Simulation summary

With r²SCAN, we obtain for hexagonal PdHfP (P6̄2m) a V/N of 15.7 Å3/atom.
Calculations on monoclinic AgPd₄Te (P2₁/m) with r²SCAN yield a V/N of 17.1 Å3/atom.
Calculations on orthorhombic Ir₂CoY₂ (Immm) with r²SCAN yield a V/N of 19.5 Å3/atom.
Calculations on Sr5(AsO4)3Cl (P63/m) with r²SCAN yield a V/N of 15.7 Å3/atom. Measurements on it find a volume of 15.61 Å³/atom (298 K, diffraction).
With r2SCAN+rVV10, we obtain for Hf2Sb2S7 (Imm2) a V/N of 25.4 Å3/atom.
Calculations on Ge5Sb3 (Pm-3m) with vdW-DF yield a V/N of 26.1 Å3/atom.
Calculations on orthorhombic InCaI₃ (Cmcm) with GGA-PBEsol yield a V/N of 37.6 Å3/atom.
With r²SCAN, we obtain for L12 TaCo3 (Pm-3m) (-0.75% biaxial strain in the (001) plane) a V/N of 11.6 Å3/atom. As measured, unstrained TaCo3 (Pm-3m) has a volume of 12.36 Å³/atom (diffraction).
Calculations on orthorhombic PbPt₁₀Ge (Pmmm) with r²SCAN yield a V/N of 15.9 Å3/atom.
Calculations on orthorhombic LaNaSiO₄ (Pnma) with r²SCAN yield a V/N of 13.3 Å3/atom.
Calculations on orthorhombic Co₂Mo₃Fe₉ (Amm2) (under 10 GPa pressure) with PET-OMat-S (machine-learned potential) yield a V/N of 11.5 Å3/atom.
With HSE, we obtain for monoclinic GaZnAgTe₃ (Cm) a V/N of 30.3 Å3/atom.